Task: estimate the GGA-PBEsol result for tetragonal BaPbCl4 (P4/mmm).
Answer: bulk modulus 38 GPa

Q: What does r²SCAN give for tetragonal La4CoRu3Si4 (P-4m2)?
A: The bulk modulus is 66 GPa.

Task: estimate the r²SCAN result for monoclinic CoRuAs4 (P2/m).
Answer: bulk modulus 149 GPa

As measured, AgGaO2 (3-layer polytype, R-3m) has a bulk modulus of 169 GPa (powder, synchrotron XRD to 9.7 GPa).
Q: What does r²SCAN give for 2H-AgGaO2?
A: The bulk modulus is 160 GPa.

Q: What does r²SCAN give for tetragonal NiRh4In5 (P4/mmm)?
A: The bulk modulus is 164 GPa.

Task: estimate the r²SCAN result for hexagonal LiThCu4 (P63mc).
Answer: bulk modulus 103 GPa

Q: What does r²SCAN give for L12 ScRh3?
A: The bulk modulus is 205 GPa.

Measurements on NaCl (Fm-3m) find a bulk modulus of 24 GPa (NaCl structure, 298 K, adiabatic).
Q: What does RPA give for rock-salt NaCl (Fm-3m) (on the r2SCAN structure)?
A: The bulk modulus is 28 GPa.

Q: What does r²SCAN give for YNi4B (P6/mmm)?
A: The bulk modulus is 174 GPa.

Task: estimate the r²SCAN result for cubic V6FeNi (Pm-3).
Answer: bulk modulus 199 GPa

Q: What does r²SCAN give for NiB4 (Cm)?
A: The bulk modulus is 189 GPa.

Q: What does GGA-PBEsol give for Ag3In8Ga (P422)?
A: The bulk modulus is 61 GPa.